Task: estimate the DFT (r2SCAN) result for hexagonal Ru$_5$Ni in P$\bar{6}$m2, hexagonal (ε_[1$\bar{1}$00] = +3.6%, uniaxial).
Answer: lowest optical-branch frequency at the BZ center (negative for an imaginary mode) 80.46 cm^-1

Q: What does DFT (r2SCAN) give for tetragonal InCuFe$_2$S$_4$ in I$\bar{4}$2m, tetragonal (+1.5% (001) biaxial strain)?
A: The magnetic moment per atom is 0.00 Bohr magnetons per atom.

Task: estimate the DFT (r2SCAN) result for monoclinic BaSr(O$_2$)$_2$ in C2/m, monoclinic.
Answer: elastic constant C$_{11}$ 146 GPa, elastic constant C$_{12}$ 41.1 GPa, elastic constant C$_{13}$ 54.9 GPa, elastic constant C$_{22}$ 155 GPa, elastic constant C$_{23}$ 46.4 GPa and elastic constant C$_{33}$ 48.9 GPa

Task: estimate the DFT (r2SCAN) result for monoclinic Y$_2$Sc$_3$Se$_6$ in C2/m, monoclinic.
Answer: reflectance dip wavelength 600 nm and reflectivity at the bottom of the spectral dip 8 %

Q: What does r²SCAN+rVV10 give for CsIBr2 in R-3m?
A: The m$_e$* in the ab plane is 2.5 mₑ and the effective mass of electrons along the crystallographic c axis is 0.89 mₑ.

When TlF (Pbcm) is measured, the cohesive energy is 3.02 eV per atom (heats of formation), the density is 8.36 g/cm³ (orthorhombic) and the formation enthalpy is -324.6 kJ/mol, or -1.682 eV/atom (298 K).
Q: What does r²SCAN+rVV10 give for orthorhombic TlF in Pbcm, orthorhombic?
A: The distance to the convex hull is 0.0 meV per atom, the cohesive energy E$_c$ is 3.51 eV per atom, the mass density is 9.07 g cm⁻³ and the ΔH$_f$ (incl. SOC) is -1.805 eV per atom.

Q: What does hybrid DFT (HSE06) give for trigonal PbGe$_5$Si$_2$ in P3m1, trigonal?
A: The DOS within ~0.2 eV of E$_F$ is 0.100 states/eV per atom.

Task: estimate the r²SCAN with hybrid band edges result for the a-Nb$_{0.8}$Ti$_{0.2}$O$_{1.46}$N$_{0.63}$/4H-SiC insulator-semiconductor interface (remark: a learned potential made the glass).
Answer: valence band offset (barrier for holes) 1.013 eV

Q: What does r²SCAN+rVV10 give for GaAsS₄ in P2₁/c?
A: The formation energy from the elements is -0.34 eV per atom.

Task: estimate the DFT (r2SCAN) result for triclinic Hf$_7$ZrO$_{16}$ in P1, triclinic.
Answer: Raman shift Δν̃ of the most intense peak 376 cm^-1, percentage share of the strongest Raman line in the spectrum's area 10, scattering efficiency per unit path length and solid angle of the strongest Raman peak 53 ×10⁻⁹ per cm per sr, Raman scattering efficiency dS/dΩ summed over all modes 550 ×10⁻⁹ per cm per sr and average high-frequency dielectric constant ε$_∞$ 4.74

Experimentally, Se (P3221) has a volume of 27.26 Å³/atom (diffraction).
Q: What does PBEsol+SOC give for trigonal Se?
A: The mean atomic volume is 24.1 Å³ per atom.

Q: What does r²SCAN+U give for triclinic Ni$_2$Mn$_3$Fe(PO$_4$)$_6$ in P1, triclinic?
A: The magnetic moment per atom is 0.03 Bohr magnetons per atom.